Simulation summary

[DFT (r2SCAN)] ScPd (Pm-3m): EPC constant λ = 0.35, relative contribution of the three lowest phonon branches to λ = 69 %, SC transition temperature (Tc) = 0.00 K, anisotropic Tc = 0.00 K, phonon-enhanced Sommerfeld coefficient = 3.8 mJ/(K² mol of formula units), N(EF) for both spins = 0.60 per eV per atom [experiment: Sommerfeld coefficient 3.68 mJ/(mol K²) (CsCl type)]
[PBEsol+SOC] WP₂ (Cmc2₁): EPC constant λ = 0.21, relative contribution of the three lowest phonon branches to λ = 26 %, SC transition temperature (Tc) = 0.00 K, anisotropic Tc = 0.00 K, phonon-enhanced Sommerfeld coefficient = 1.7 mJ/(K² mol of formula units), N(EF) for both spins = 0.20 per eV per atom [experiment: Sommerfeld coefficient 1.5 mJ/(mol K²) (at low temperatures, by heat capacity, on single crystals)]